Calculated properties

hybrid DFT (HSE06) predicts that monoclinic Ce4Ge5Si2 [P2/m] has a calculated bandgap of 0.00 eV.

DFT (PBEsol) gives Fe7Ni [R-3m] a compression modulus of 179 GPa.

DFT (r2SCAN) predicts that orthorhombic LaRhSi2 [Cmcm] has an interband ε2 averaged over 800–2500 nm of 24.

DFT (r2SCAN) predicts that tetragonal Ru2PtAl3 [P4/mmm] (remark: metallic, and in good metals electrons carry most of the heat) has an electronic contribution to the thermal conductivity at 300 K (Wiedemann–Franz law) of 100 W/(m K), a ratio of bulk modulus to shear modulus of 2.00, a longitudinal wave speed cL of 6.08 km s⁻¹, a transverse speed of sound of 3.33 km s⁻¹, a mean acoustic wave velocity of 3.72 km s⁻¹, a Debye temperature TD of 464 K and a lower limit of lattice thermal conductivity of 1.2 W/(m K).

DFT (r2SCAN) gives Y2TiIr4Ga3 [P-4m2] a (ρλ)_max (worst transport axis) of 36.8 ×10⁻¹⁶ Ω m².

hybrid DFT (HSE06) predicts that Cu4Mg3TeO8 [R-3m] has a V/N of 11.9 Å³ per atom.

HSE06 + SOC gives chalcopyrite ZnSnP2 [I-42d] an intrinsic σ/τ along the a axis at 900 K of 0.00021 ×10¹⁸ per Ω m s and an undoped electrical conductivity over relaxation time along the c axis at 900 K of 0.00019 ×10¹⁸ per Ω m s.

r²SCAN+rVV10 predicts that KF (100) (Fm-3m) on a KInTe2 (110) (I4/mcm) substrate has a work of separation of 0.218 J/m2, a shortest distance across the interface of 2.58 Å and an interface dipole (ID) of -0.102 eV.

DFT (r2SCAN) gives triclinic BaCaBiAmO6 [P-1] an EFG tensor eigenvalue Vzz for Ba of -8.88 ×10²¹ V/m², an EFG asymmetry (Ba) of 0.89, a magnitude of the Ba quadrupole coupling constant of 50.7 MHz, a maximum barium nuclear quadrupole resonance (NQR) frequency of 28.5 MHz, an EFG tensor eigenvalue Vzz for Ca of -4.79 ×10²¹ V/m² and an EFG asymmetry (Ca) of 0.21.

r²SCAN shifted to the HSE06 gap predicts that cubic Cu3Zn3Te2O12 [I213] has a n∞ of 2.04, an ε∞ of 4.17, a n(589 nm) of 2.11, an Abbe number (νd) of 17, a photon energy hν at the 1 per micron onset of direct absorption of 3.13 eV and a calculated absorption edge offset above Eg of 0.22 eV.

HSE06 + SOC gives monoclinic CoSb2 [P21/c] a Seebeck coefficient α (undoped, direction of maximum σ, T = 300 K) of 7 μV/K, a Seebeck coefficient α (undoped, direction of maximum σ, T = 600 K) of 9 μV/K, a Seebeck coefficient α (undoped, direction of maximum σ, T = 900 K) of 2 μV/K, an intrinsic S at T = 300 K along the principal axis with the second-largest σ of -14 μV/K, an intrinsic S at T = 600 K along the principal axis with the second-largest σ of -32 μV/K and an intrinsic S at T = 900 K along the principal axis with the second-largest σ of -32 μV/K.

DFT (r2SCAN) gives ScRhIrGa [F-43m] a number of electrons in occupied 4s states per Ga atom of 1.2, a mean energy of the filled gallium 4s states measured from the Fermi level of -7.68 eV, a number of electrons in occupied 4p states per Ga atom of 2.3 and a mean energy of the filled gallium 4p states measured from the Fermi level of -4.12 eV.

hybrid DFT (HSE06) gives La5CoAu2 [Pbam] a calculated bandgap of 0.00 eV.

DFT (r2SCAN) gives Sc2Cr4Ge5 [Ibam] a mean Sc Bader volume of 11.0 Å³, a mean Cr Bader volume of 12.4 Å³ and a mean Ge Bader volume of 20.6 Å³.

r²SCAN+rVV10 gives monoclinic Ba2CaLaS4 [P2/m] a compression modulus of 60 GPa.

DFT-LDA predicts that alpha-Ti has a G_iso of 43.8 GPa, an E (polycrystalline average) of 118 GPa, an isotropic Poisson's ratio of 0.345, an elastic tensor component C11 of 189 GPa, an elastic tensor component C12 of 94.4 GPa and an elastic tensor component C13 of 92.8 GPa. In the lab, it shows a shear modulus of 44.8 GPa (polycrystal, 298 K), a Young's modulus of 120 GPa (hcp), a Poisson's ratio of 0.32 (commercially pure), a C11 of 162.4 GPa (single crystal, 300 K), a C12 of 90 GPa (single crystal) and a C13 of 66 GPa (α (hcp), single crystal, 298 K).